As measured, ZnS (P63mc) has an electron mass of 0.28 m_e (experimental value quoted from Madelung's 1992 compilation). r²SCAN gives wurtzite ZnS (P6<sub>3</sub>mc) a m<sub>e</sub>* of 0.20 m0.
r²SCAN gives InCrGeS4 (P2/m) a m<sub>e</sub>* of 1.37 m0.
GGA-PBEsol predicts that CeHfO<sub>4</sub> (P4/nmm) (2 + 2 superlattice) (remark: doubtful) has a m<sub>e</sub>* of 4.22 m0.
GLLB-SC gives InGaO<sub>3</sub> (R-3) a m<sub>e</sub>* of 0.25 m0.
PW91 gives GaBP2 (P-4m2) a m<sub>e</sub>* of 0.35 m0.
GGA-PBEsol gives hexagonal Li3P (P63/mmc) a m<sub>e</sub>* of 0.29 m0.
When SiO2 (amorphous) is measured, the electron mass is 0.5 m_e (film, tunnelling effective mass, thermally grown thin oxide, Fowler-Nordheim tunnelling). r²SCAN predicts that β-cristobalite SiO<sub>2</sub> (I-42d) (-2% uniaxial strain along [001]) has a m<sub>e</sub>* of 0.54 m0.
vdW-DF-cx gives cristobalite-type BAsO4 (I-4) (at 10 GPa) a m<sub>e</sub>* of 0.74 m0.
SCAN gives Al2PSb (P-4m2) (at 1 GPa) a m<sub>e</sub>* of 0.26 m0.
GLLB-SC predicts that BeCdSSe (P3m1) (-2.25% biaxial strain in the (0001) plane, other dimensions held) has a m<sub>e</sub>* of 0.20 m0.
r²SCAN gives calcite-type CdCO<sub>3</sub> a m<sub>e</sub>* of 0.57 m0.
GGA-PBEsol predicts that ScAlN<sub>2</sub> (P-4m2) has a m<sub>e</sub>* of 0.61 m0.
In experiments on GaSe (hexagonal, P63/mmc), the electron mass is 1.6 m_e (along c). r2SCAN+rVV10 gives GaSe (C2/m) a m<sub>e</sub>* of 0.31 m0.
Experimentally, GaSb (F-43m) at ambient pressure has an electron mass of 0.042 m_e. MS2 predicts that zincblende GaSb (F-43m) (at 3 GPa) has a m<sub>e</sub>* of 0.13 m0.
GGA-PBE gives SnSiO<sub>4</sub> (I-4) a m<sub>e</sub>* of 0.60 m0.
GGA-PBEsol predicts that ZnSiN<sub>2</sub> (P3m1) (+2% biaxial strain in the (10-10) plane) has a m<sub>e</sub>* of 0.22 m0.
PBEsol+D3(BJ) gives AlBPSb (P3m1) (at 12 GPa) a m<sub>e</sub>* of 0.34 m0.
AM05 gives half-Heusler ScNiSb (F-43m) (+1% biaxial strain in the (111) plane, other dimensions held) (remark: doubtful: the gap is so narrow that the bands may be inverted) a m<sub>e</sub>* of 0.86 m0.
PBE+D3 gives Na<sub>2</sub>HgO<sub>2</sub> (I4/mmm) (-3% biaxial strain in the (001) plane) a m<sub>e</sub>* of 0.52 m0.
GGA-PBEsol predicts that Ca<sub>3</sub>Sb<sub>2</sub> (P-3m1) has a m<sub>e</sub>* of 0.43 m0.
GGA-PBEsol predicts that GaBPSb (P3m1) (+1% biaxial strain in the (0001) plane) (remark: doubtful) has a m<sub>e</sub>* of 0.32 m0.
LDA gives MgSO<sub>4</sub> (Cmcm) (-2.25% uniaxial strain along [010]) a m<sub>e</sub>* of 0.50 m0.
GGA-PBE predicts that antifluorite Na<sub>2</sub>S (Fm-3m) has a m<sub>e</sub>* of 0.29 m0.
r²SCAN gives NaTaN<sub>2</sub> (R-3m) (-0.8% biaxial strain in the (11-20) plane) (remark: doubtful) a m<sub>e</sub>* of 0.60 m0.
rev-vdW-DF2 gives Mo<sub>3</sub>WS<sub>8</sub> (Imm2) (remark: doubtful) a m<sub>e</sub>* of 0.61 m0.
GGA-PBEsol gives AlInN2 (R-3m) (remark: doubtful) a m<sub>e</sub>* of 0.19 m0.
LDA gives HfSiC2 (P3m1) (+2% uniaxial strain along [1-100]) a m<sub>e</sub>* of 0.32 m0.
LDA predicts that BeSO<sub>4</sub> (I-4) (-1.2% biaxial strain in the (001) plane) has a m<sub>e</sub>* of 0.61 m0.
LDA predicts that wurtzite BeO (P6<sub>3</sub>mc) has a m<sub>e</sub>* of 0.67 m0.
r2SCAN+D4 predicts that CdSb<sub>2</sub>Br<sub>2</sub> (P-3m1) has a m<sub>e</sub>* of 0.21 m0.
r²SCAN predicts that FeSnSe<sub>2</sub> (Pmmn) has a m<sub>e</sub>* of 3.57 m0.
LAK predicts that LiO<sub>3</sub>Br (R3m) has a m<sub>e</sub>* of 0.77 m0.